According to r2SCAN+U, titanite-type NaFe(AsO<sub>4</sub>)F has a bulk-to-shear modulus ratio of 1.83, a longitudinal sound velocity of 5.99 km/s, a transverse sound velocity of 3.37 km/s, an average acoustic velocity of 3.75 km/s, a Debye characteristic temperature of 485 K and a minimum lattice thermal conductivity κ<sub>min</sub> of 1.3 W/(m·K).
At the QSGW with the vertex level, chalcopyrite ZnGeP<sub>2</sub> shows an E<sub>g</sub> (QSGW with vertex corrections) of 2.08 eV and an E<sub>g</sub>^dir (QSGW + vertex) of 2.18 eV. In the lab, ZnGeP2 (I-42d) shows a band gap of 2.05 eV (experimental pseudodirect gap quoted from Landolt-Börnstein) and a smallest direct gap of 2.34 eV (300 K, reflectance spectra).
According to DFT (r2SCAN), NdMnAsO (space group P4/nmm) has a maximum atomic-sphere spin moment excluding 4f moments of 3.87 Bohr magnetons.
According to DFT (r2SCAN), CeNi<sub>2</sub>Sn<sub>2</sub> (space group I4/mmm) has a wavelength of the dip in R(λ) of 560 nm and a R<sub>min</sub> at the reflectivity dip of 34 %.
According to r2SCAN+rVV10, Sr6PtSb2 (space group P-62m) has a plasma frequency of 1.26 eV, a root mean square (RMS) electron velocity on the Fermi surface of 2.56 ×10⁵ m/s, a bulk resistivity × electron mean free path of 88.8 ×10⁻¹⁶ Ω m², a minimum plasma energy ħω_p of 0.52 eV, a highest plasma frequency ω<sub>p</sub> in any direction of 2.05 eV and a resistivity scaling figure of merit ρλ for the best axis of 34.8 ×10⁻¹⁶ Ω m².
According to DFT (r2SCAN), Sr<sub>2</sub>ZrSnO<sub>6</sub> (space group C2/m) has an electron effective mass m* of 0.53 m_e.
At the SCAN+rVV10 level, a neutral Br vacancy in Fr<sub>2</sub>PdBr<sub>6</sub> (space group Fm-3m) (36-atom cell) shows a cell spin magnetic moment of 0.998 Bohr magnetons and a highest spin moment of any atom of 0.491 Bohr magnetons.
According to DFT (r2SCAN), NbO<sub>2</sub> (space group P2<sub>1</sub>/c) (remark: without LO-TO splitting) has an ω<sub>max</sub>(Γ) of 623 cm^-1.
According to DFT (r2SCAN), Ba<sub>2</sub>Cu<sub>3</sub>ZnGe<sub>4</sub> (space group P-4m2) has an electric field gradient V<sub>zz</sub> at Ba of 4.01 ×10²¹ V/m², an asymmetry parameter of the electric field gradient at Ba of 0.58, a Ba quadrupolar coupling constant C<sub>Q</sub> (absolute value) of 22.9 MHz, a highest nuclear quadrupole resonance frequency of barium of 12.1 MHz, an electric field gradient V<sub>zz</sub> at Zn of -1.12 ×10²¹ V/m² and an asymmetry parameter of the electric field gradient at Zn of 0.00.
According to DFT (r2SCAN), Sr<sub>8</sub>Ag<sub>2</sub>Zn (space group Cm) has a n(Ag 4d) per atom summed over filled states of 9.9, an occupied Ag 4d band center relative to the Fermi level of -4.91 eV, a n(Zn 3d) per atom summed over filled states of 10 and an occupied Zn 3d band center relative to the Fermi level of -7.19 eV.
According to r2SCAN+SOC, Heusler Ni<sub>2</sub>VAl has a computed bandgap of 0.00 eV. Experimentally, Ni2VAl (Fm-3m) has a band gap of 0 eV (Heusler, a metal, no gap).
At the DFT (r2SCAN) level, Na<sub>2</sub>Cu<sub>2</sub>Si<sub>4</sub>O<sub>11</sub> (space group P-1) (at 300 K) shows a phonon frequency below which 50% of the heat is carried of 64 cm^-1 and a phonon frequency below which 90% of the heat is carried of 293 cm^-1.
At the DFT (r2SCAN) level, BaZr<sub>3</sub>N<sub>4</sub> (space group P6<sub>3</sub>/mmc) shows an average net Bader charge per Ba atom of 1.14 e, an average net Bader charge per Zr atom of 2.13 e and an average net Bader charge per N atom of -1.88 e.
According to r2SCAN+rVV10 shifted to the HSE06 gap, ordered Hg<sub>0.5</sub>Zn<sub>0.5</sub>Te (space group Cm) has a computed offset of the absorption onset above the band gap of 0.10 eV, a direct optical absorption onset E<sub>onset</sub> at 10 μm⁻¹ of 2.14 eV, a direct-transition absorption coefficient α(589 nm) of 9.6 per μm and a η<sub>max</sub> of an ideal 0.5 μm thick solar cell (direct transitions only) of 28.1 %.
At the DFT (r2SCAN) level, Nb<sub>5</sub>VSb<sub>2</sub> (space group P-4m2) shows a N_4d(E<sub>F</sub>) of Nb in states/(eV·Nb atom) of 0.39, a N_3d(E<sub>F</sub>) of V in states/(eV·V atom) of 0.80, a N_5s(E<sub>F</sub>) of Sb in states/(eV·Sb atom) of 0.005 and a N_5p(E<sub>F</sub>) of Sb in states/(eV·Sb atom) of 0.026.
At the DFT (r2SCAN) level, NdP5O14 (space group Pmna) shows an a-axis hole effective mass of 18 m_e and a c-axis hole effective mass of 23 m_e.
According to DFT (r2SCAN), AgIn8Ga2 (space group Immm) has a CIELAB lightness of 96, an a* of 0.00, a CIELAB b* of 0.00 and a chroma (C*<sub>ab</sub>) of 1.
At the DFT (r2SCAN) level, RbZn<sub>4</sub>As<sub>3</sub> (space group P4/mmm) (at 300 K) shows a median phonon group velocity (heat-carrying modes, κ<sub>max</sub> direction) of 1.5 km/s and a median phonon lifetime (heat-carrying modes, κ<sub>max</sub> direction) of 5.3 ps.
According to hybrid DFT (HSE06), F substituting for Te in ordered Cd<sub>0.5</sub>Zn<sub>0.5</sub>Te (space group Cm) (site 2a at 0.68 0 0.53) has a (1+/1-) level relative to the valence band maximum of 1.17 eV and a (1+/1-) level's depth below the conduction band minimum of 0.67 eV.
According to r2SCAN+SOC, Ca<sub>4</sub>SeSF<sub>4</sub> (space group Cmmm) has a m<sub>h</sub>* (harmonic average over directions) of 0.854 m_e.
According to r2SCAN+rVV10, the CoS<sub>2</sub>(100) [Pa-3]/Al(100) [Fm-3m] interface has an ideal work of separation (W<sub>sep</sub>) of 1.30 J m⁻², a shortest film–substrate distance of 2.30 Å and a contact potential difference Φ(CoS<sub>2</sub>) − Φ(Al) of 0.611 eV.
At the DFT (r2SCAN) level, FeMo3S4 (space group P-1) (at 300 K) shows a lattice heat conductivity of 1.7 W/(m·K), a k<sub>L</sub> (no isotope scattering) of 1.7 W/(m·K), a κ<sub>ph</sub> with boundary scattering for 100 nm grains of 1.3 W/(m·K), a thermal diffusivity of the lattice of 0.78 mm²/s, a volumetric heat capacity at constant volume of 2.14 MJ/(m³ K) and a heat-capacity-weighted anharmonic phonon linewidth as a percentage of frequency of 3.5.
According to DFT (r2SCAN), a (10-12) slab of MgBe<sub>2</sub>N<sub>2</sub> (space group P-3m1) (top layer half a plane of Mg, then Be, from the bulk band edges) has a surface electron affinity (EA) of -1.19 eV.
According to r2SCAN+rVV10, the Mo<sub>2</sub>B(001) [I4/mcm]/Cu(100) [Fm-3m] interface has an ideal work of separation (W<sub>sep</sub>) of 4.63 J m⁻², a shortest film–substrate distance of 2.20 Å and a contact potential difference Φ(Mo<sub>2</sub>B) − Φ(Cu) of 0.300 eV.